Formula, Symmetry, System, Functional, Computed band gap [eV], expt.
wurtzite InAs, P6_3mc, -, HSE06, 0.5, "InAs (wurtzite, P63mc): band gap 0.44 eV (nanostructure, 300 K, polarized photocurrent spectroscopy)"
Tl4YNp3Se8, R-3m, -, HSE06, 1.7, -
Na3P3O6N3H3·H2O, C2, -, HSE06, 6.6, -
Rb4AuBrCl2, I4/mmm, -, HSE06, 4.2, -
NiMoO3, R-3, biaxially strained by -1% in the (0001) plane, PBEsol+DMFT, 0.0, -
InAl7N2Sb6, Pmm2, -, HSE06, 0.0, -
PtRh5Te8, F-43m, -, r2SCAN, 0.0, -
SrAlB2O6, R-3, -, HSE06, 0.0, -